First-principles data

Formula, Space group, Case, experiment, Theory, Remark, Result
VMoGaC, P6_3mc, -, -, DFT-r2SCAN, -, L* (CIELAB colour) 74; CIELAB red-green coordinate a* -2; CIELAB b* -4; chroma C* 4
Ca4Ag3Sn, Pmm2, -, -, DFT-r2SCAN, -, average QTAIM atomic volume of Ca 16.2 Å3; average QTAIM atomic volume of Ag 37.4 Å3; average QTAIM atomic volume of Sn 43.2 Å3
Ba3Ag4Al2, C2/m, -, -, DFT-r2SCAN, -, average volume per atom 29.4 Å^3/atom
Ba5La3Te8, R-3m, -, -, r2SCAN+rVV10, "metallic, and in good metals electrons carry most of the heat", Pugh ratio (K/G) 1.85; longitudinal sound velocity v_L 3.56 km s⁻¹; transverse acoustic velocity 1.99 km s⁻¹; average speed of sound 2.22 km s⁻¹; Debye temperature 195 K; minimal lattice thermal conductivity (k_min) 0.37 W m⁻¹ K⁻¹
Zr2Ir2In, P4/mbm, 193Ir Mössbauer spectrum, -, DFT-r2SCAN, -, Ir isomer shift relative to Ir metal 1.49 mm/s
Zr4CuInN2, P-6m2, -, -, DFT-r2SCAN, -, size of the In NMR quadrupolar coupling C_Q 450 MHz; highest NQR transition frequency for In 75.0 MHz; main component V_zz of the EFG tensor at N -0.35 ×10²¹ V/m²; EFG asymmetry (N) 0.00; size of the N NMR quadrupolar coupling C_Q 0.171 MHz; highest NQR transition frequency for N 0.129 MHz
Sr2YHfO6, P2_1/c, -, -, DFT-HSE06, -, maximum absolute local magnetic moment on O (atomic-sphere integration) 0.24 μ_B
mullite-type NdMn2O5, -, at 600 K, -, r2SCAN+U, -, cubic anharmonicity of the forces at classical thermal amplitudes as a percentage of the harmonic term 19; percent 4-phonon contribution to τ⁻¹ of heat-carrying phonons 5; wave-like tunneling share of κ_L in percent 9
Cs2AgAuTe2 (11-20), P-6m2, 7.1 Å film, -, TASK, -, surface ionization potential 4.10 eV
zirconium monoboride (0001), R-3m, -, ZrB (Fm-3m): work function = 4.5 eV, DFT-PBEsol, -, E_vac − E_F 4.65 eV
Sr3HgBr8, R-3m, -, -, r2SCAN+rVV10, -, energy above hull (E_hull) 72 meV/atom; cohesive energy of the solid 3.42 eV per atom; mass density 4.41 g cm⁻³; formation energy with SOC -1.876 eV per atom
(MgxNi1−x)2Si (x = 0.738), Fm-3m, chemically disordered alloy, -, DFT-r2SCAN, "The cell didn't keep the structure that is given, since its atoms moved up to 1.8 Å from their sites, so its values are those of a distorted form", E_f -0.12 eV per atom
Al2GeO5, Cmcm, p-type conduction, -, r2SCAN with spin–orbit coupling, -, thermopower at 900 K for a doping level of 1e+18 cm⁻³ 874 μV K⁻¹; thermopower at 900 K for a doping level of 1e+19 cm⁻³ 676 μV K⁻¹; thermopower at 900 K for a doping level of 1e+20 cm⁻³ 478 μV K⁻¹; thermopower at 900 K for a doping level of 1e+21 cm⁻³ 282 μV K⁻¹
Zn3GaAlSe6, R3, "fluorine replacing selenium, site 3a at 0 0 0.63, in the growth that favours it most", -, r2SCAN with HSE06 band edges, further charges may be stable, formation energy with the Fermi level at midgap 1.82 eV
ordered In0.25Al0.75As, P-43m, -, -, DFT-r2SCAN, -, hydrostatic bulk modulus 71.1 GPa
RbAu(IO3)4, C2, -, -, DFT-r2SCAN, -, average on-site harmonic force constant for rubidium 36 N/m; average on-site harmonic force constant for gold 484 N/m; average on-site harmonic force constant for iodine 575 N/m; average on-site harmonic force constant for oxygen 219 N/m
La2RhGe, Amm2, -, -, DFT-r2SCAN, -, "ε″ (interband, 0.5 eV) 41; ε″ (interband, 0.75 eV) 45; ε″ (interband, 1 eV) 31; ε″ (interband, 1.25 eV) 28; ε″ (interband, 1.5 eV) 22; ε″ (interband, 2 eV) 19"
Pt substituting for Ti at the interface between C49-TiSi2(010) and Si0.5Ge0.5(001), -, 1.62×10¹⁴ per cm², -, DFT-r2SCAN, another sort of site lies lower; an idealized interface; this method failed its lab check, "E_bulk − E_interface for a substitutional dopant on the Si site of C49-TiSi2, with E_interface taken at the main interface site 0.68 eV"
In3WO6, Ia-3d, -, -, DFT-r2SCAN, -, mass density 7.02 g cm⁻³; decomposition energy ΔE_d (compound minus competing phases) 226 meV/atom; cohesive energy of the solid 4.86 eV per atom; total density of states (TDOS) at E_F 0.03 per eV per atom
Sr0.5Pb0.5Hf0.75Ge0.25O3/SrZrxSn1−xO3 (x = 0.25) interface on Sr0.5Pb0.5Hf0.75Ge0.25O3(001), -, -, -, a dielectric-dependent hybrid with spin–orbit coupling, -, valence-band edge of Sr0.5Pb0.5Hf0.75Ge0.25O3 above that of SrZr0.25Sn0.75O3 1.259 eV; calculated bandgap of Sr0.5Pb0.5Hf0.75Ge0.25O3 4.226 eV; calculated bandgap of SrZr0.25Sn0.75O3 5.448 eV
ZrTiMoPd, F-43m, -, -, DFT-r2SCAN, -, rigidity modulus 68.7 GPa; elastic modulus 182 GPa; Poisson's ratio σ 0.32; mass density 8.40 g cm⁻³; hydrostatic bulk modulus 169 GPa; universal anisotropy factor A_U 0.12
Fe10OF19, Amm2, -, -, r2SCAN+U, -, electron density-of-states effective mass 13 m0; effective density of states for electrons at T = 300 K 1.2e+21 cm^-3; energy separation to the next conduction band of the same spin 0.01 eV; exchange splitting between the conduction band minima of the two spin channels 2.00 eV; effective mass of holes 27 m0; density-of-states mass m_d* for holes 8.5 m0
ordered Sc0.5In0.5N, Pmm2, -, -, PET-OMat-S (machine-learned potential), -, E_f -0.82 eV per atom
copper aluminum diselenide, P4_2/m, "+2.25% biaxial strain in the (001) plane, other dimensions held", unstrained CuAlSe2 (I-42d): band gap = 2.67 eV (295 K), r2SCAN+rVV10, -, calculated E_g 2.63 eV